[DFT-r2SCAN] RhHf2N2 (I4/mmm, no. 139): energy above hull = 0.0 meV/atom, cohesive energy = 7.19 eV/atom, states at Fermi level = 0.26 per eV per atom, unenhanced Sommerfeld coefficient = 3.05 mJ/(mol K²), density = 13.21 g/cm³, formation energy with spin-orbit coupling = -1.633 eV/atom
[PBEsol+DMFT] WC-type MoN (P-6m2): electronic heat capacity coefficient γ = 3.032 mJ/(mol K²)
[PBEsol+DMFT] ScNi2Cd (Fm-3m, no. 225): electronic heat capacity coefficient γ = 8.048 mJ/(mol K²)
[DFT-r2SCAN] Cu2Ge(PO4)2(OH)2·4H2O (P2_1/c, no. 14): isochoric heat capacity (50 K) = 58 J/(mol K), isochoric heat capacity (100 K) = 160 J/(mol K), isochoric heat capacity (200 K) = 307 J/(mol K), isochoric heat capacity (298 K) = 400 J/(mol K), isochoric heat capacity (600 K) = 539 J/(mol K), isochoric heat capacity (1000 K) = 609 J/(mol K)
[r²SCAN+rVV10] a-Si-B-Al-Li-O (cation ratio Si:B:Al:Li = 56:25:10:9) (remark: a learned potential made the glass): vibrational entropy at 300 K = 1.71 k_B per atom, zero-point energy = 108 meV/atom
[DFT-r2SCAN] Pd2Ge (P4/nmm): energy above hull = 47 meV/atom, cohesive energy = 4.50 eV/atom, states at Fermi level = 0.18 per eV per atom, unenhanced Sommerfeld coefficient = 1.26 mJ/(mol K²), density = 10.21 g/cm³ [experiment: Pd2Ge (Fe2P type, P-62m): density = 10.69 g/cm³ (X-ray density)]
[r²SCAN+U] Cr4V2O9 (P-3c1): vibrational entropy (50 K) = 4 J/(mol K), vibrational entropy (100 K) = 30 J/(mol K), vibrational entropy (200 K) = 120 J/(mol K), vibrational entropy (298 K) = 214 J/(mol K), vibrational entropy (600 K) = 434 J/(mol K), vibrational entropy (1000 K) = 614 J/(mol K)
[r²SCAN+U] BaV4O9 (P2/c): vibrational entropy (50 K) = 20 J/(mol K), vibrational entropy (100 K) = 64 J/(mol K), vibrational entropy (200 K) = 168 J/(mol K), vibrational entropy (298 K) = 260 J/(mol K), vibrational entropy (600 K) = 465 J/(mol K), vibrational entropy (1000 K) = 634 J/(mol K)
[PBEsol+DMFT] Y2AlCo3 (R-3m, no. 166): electronic heat capacity coefficient γ = 16.764 mJ/(mol K²)
[PBEsol+DMFT] TaTiFe4 (F-43m, no. 216), on the lattice of HfTiFe4: electronic heat capacity coefficient γ = 64.50 mJ/(mol K²)
[DFT-r2SCAN] Sr3MgIr2O9 (P-3m1, no. 164): energy above hull = 11 meV/atom, cohesive energy = 5.28 eV/atom, states at Fermi level = 0.16 per eV per atom, unenhanced Sommerfeld coefficient = 5.5 mJ/(mol K²), density = 7.34 g/cm³, formation energy with spin-orbit coupling = -2.166 eV/atom
[DFT-r2SCAN] Au2Al IMC: volume change on forming from the elements = -3.06 %, heat of formation = -92.1 kJ/mol, energy above competing phases = -3.0 kJ/mol
[PBEsol+DMFT] IrRuCuAl (F-43m, no. 216): electronic heat capacity coefficient γ = 13.404 mJ/(mol K²)
[PET-MAD, harmonic, on a structure that the potential relaxed and DFT didn't] InZr2SiN5 (C2/c, no. 15): ratio of the lowest phonon gap's upper edge to its lower (1 if there is no gap) by a learned potential = 1.02, zero-point energy by a learned potential = 76.9 meV per atom, vibrational entropy at 298 K by a learned potential = 154.8 J/(mol K)
[DFT-r2SCAN] Sc5MgGa4 (P4/mmm, no. 123): energy above hull = 83 meV/atom, cohesive energy = 3.84 eV/atom, states at Fermi level = 0.51 per eV per atom, unenhanced Sommerfeld coefficient = 11.9 mJ/(mol K²), density = 4.51 g/cm³
[r²SCAN, harmonic] Zn7Ga24O4N26 (Imm2, no. 44): ratio of the lowest phonon gap's upper edge to its lower (1 if there is no gap) by r2SCAN = 1.14, zero-point energy by r2SCAN = 73.9 meV per atom, vibrational entropy at 298 K by r2SCAN = 1086 J/(mol K)
[a learned potential, harmonic, at constant volume, on a structure that the potential relaxed and DFT didn't] Hf2Si (I4/mcm): harmonic heat capacity at 298 K by a learned potential = 69.0 J/(mol K)
[r²SCAN+rVV10] a-Al-Ti-Y-O (cation ratio Al:Ti:Y = 55:30:15) (remark: a learned potential made the glass): vibrational entropy at 300 K = 1.86 k_B per atom, zero-point energy = 81.7 meV/atom
[r²SCAN+rVV10] LaSn2Se4 (Cmcm, no. 63): energy above hull = 96 meV/atom, cohesive energy = 4.20 eV/atom, states at Fermi level = 0.46 per eV per atom, unenhanced Sommerfeld coefficient = 7.63 mJ/(mol K²), density = 6.00 g/cm³, formation energy with spin-orbit coupling = -1.056 eV/atom
[DFT-r2SCAN] YbAg2 (I4/mmm, no. 139): energy above hull = 34 meV/atom, cohesive energy = 2.86 eV/atom, states at Fermi level = 1.09 per eV per atom, unenhanced Sommerfeld coefficient = 7.71 mJ/(mol K²), density = 10.12 g/cm³, formation energy with spin-orbit coupling = -0.285 eV/atom
[PBEsol+DMFT] rock-salt VC (Fm-3m, no. 225): electronic heat capacity coefficient γ = 3.108 mJ/(mol K²) [experiment: Sommerfeld coefficient = 3.14 mJ/(mol K²) (nearly stoichiometric, composition closest to 1:1)]
[PBEsol+DMFT] Mo2Co3Ag (P-6m2, no. 187): electronic heat capacity coefficient γ = 26.784 mJ/(mol K²)
[DFT-r2SCAN] MnFe14Al (Cmmm): energy above hull = 37 meV/atom, cohesive energy = 4.52 eV/atom, states at Fermi level = 0.69 per eV per atom, unenhanced Sommerfeld coefficient = 26.1 mJ/(mol K²), density = 7.50 g/cm³
[DFT-r2SCAN] Mg8Zn2Sn (C2/m, no. 12): energy above hull = 55 meV/atom, cohesive energy = 1.87 eV/atom, states at Fermi level = 0.33 per eV per atom, unenhanced Sommerfeld coefficient = 8.5 mJ/(mol K²), density = 3.20 g/cm³, formation energy with spin-orbit coupling = -0.061 eV/atom
[r²SCAN+rVV10, harmonic, at constant volume] ordered Mg0.5Hg0.5Te0.5Se0.5 (R3m, no. 160): harmonic heat capacity at 298 K by r2SCAN = 47.8 J/(mol K)
[DFT-r2SCAN] HfRhPdZn (F-43m, no. 216): energy above hull = 51 meV/atom, cohesive energy = 5.09 eV/atom, states at Fermi level = 0.56 per eV per atom, unenhanced Sommerfeld coefficient = 5.28 mJ/(mol K²), density = 12.08 g/cm³, formation energy with spin-orbit coupling = -0.752 eV/atom
[r²SCAN+U+rVV10] LiMn3Cl8 (C2/m, no. 12): energy above hull = 11 meV/atom, states at Fermi level = 0.41 per eV per atom, unenhanced Sommerfeld coefficient = 11.6 mJ/(mol K²), density = 2.87 g/cm³
[r²SCAN+rVV10] Y7P3 (P6_3mc, no. 186): energy above hull = 79 meV/atom, cohesive energy = 5.16 eV/atom, states at Fermi level = 0.68 per eV per atom, unenhanced Sommerfeld coefficient = 16.0 mJ/(mol K²), density = 4.72 g/cm³
[r²SCAN+rVV10] Ta2PdSe2S4 (C2/m, no. 12): energy above hull = 12 meV/atom, cohesive energy = 5.23 eV/atom, states at Fermi level = 0.05 per eV per atom, unenhanced Sommerfeld coefficient = 1.08 mJ/(mol K²), density = 6.72 g/cm³, formation energy with spin-orbit coupling = -0.910 eV/atom
[DFT-r2SCAN] Rh2IrPt (R-3m, no. 166): energy above hull = 21 meV/atom, cohesive energy = 5.95 eV/atom, states at Fermi level = 1.23 per eV per atom, unenhanced Sommerfeld coefficient = 11.56 mJ/(mol K²), density = 17.29 g/cm³, formation energy with spin-orbit coupling = -0.036 eV/atom
[r²SCAN+U+rVV10] FeOCl (Pmmn, no. 59): isochoric heat capacity (50 K) = 11.4 J/(mol K), isochoric heat capacity (100 K) = 29.7 J/(mol K), isochoric heat capacity (200 K) = 52.5 J/(mol K), isochoric heat capacity (298 K) = 62.4 J/(mol K), isochoric heat capacity (600 K) = 71.1 J/(mol K), isochoric heat capacity (1000 K) = 73.5 J/(mol K) [experiment: heat capacity = 70.5 J/(mol K) (powder, 298.15 K, adiabatic calorimetry)]
[PBEsol+DMFT] Co4PtNi4 (I4/mmm): electronic heat capacity coefficient γ = 214.29 mJ/(mol K²)